stannite Cu₂ZnSiTe₄ (I4̄2m, no. 121), -1.5% uniaxial deformation along [110] / r²SCAN / volume 26.4 Å³ per atom
Ir₅Ni (P4/mmm, no. 123) / AM05 / volume 13.4 Å³ per atom
Ag₂HgSnSTe₃ (Cm, no. 8), (010) biaxial strain, ε = +1.6% / GGA-PBEsol / volume 30.9 Å³ per atom
Cu₂SnS₃ (Imm2, no. 44) / GGA-PBEsol / volume 19.5 Å³ per atom [observed: Cu2SnS3 (Cc): volume 20.11 Å³/atom (diffraction)]
Gd₂Ni₁₂As₇ (P6̄, no. 174) / r²SCAN / volume 13.7 Å³ per atom
CsK₂YbCr₂O₈ (Cm, no. 8) / r²SCAN+U / volume 16.7 Å³ per atom
CsKPdCl4 (Pmmm), +3% biaxial strain in the (001) plane / r²SCAN / volume 34.8 Å³ per atom
SnSi3 (P-6m2) / r²SCAN+SOC / volume 23.5 Å³ per atom
ScCo₄Sn₆ (I4̄2m, no. 121) / r²SCAN / volume 18.4 Å³ per atom
ordered Co₂HfSi₁.₅Ge₀.₅ (Amm2, no. 38) / SevenNet-l3i5 (machine-learned potential) / volume 13.7 Å³ per atom
β-MnS / B3LYP / volume 22.8 Å³ per atom [observed: volume 21.95 Å³/atom (diffraction)]
KAu₂P (I4̄2d, no. 122) / r²SCAN / volume 30.6 Å³ per atom
Hf4AsGaN2 (P-6m2) / r²SCAN / volume 15.3 Å³ per atom
C₁₈H₂₆N₄O₁₀S₂ (P1̄, no. 2) / r²SCAN+rVV10 / volume 8.8 Å³ per atom
ZrS₂ (R3̄m, no. 166) / r²SCAN+D3(BJ) / volume 23.3 Å³ per atom
BaAgSb (P6̄m2, no. 187) / r²SCAN+rVV10 / volume 31.4 Å³ per atom [observed: BaAgSb (P63/mmc): volume 30.99 Å³/atom (diffraction)]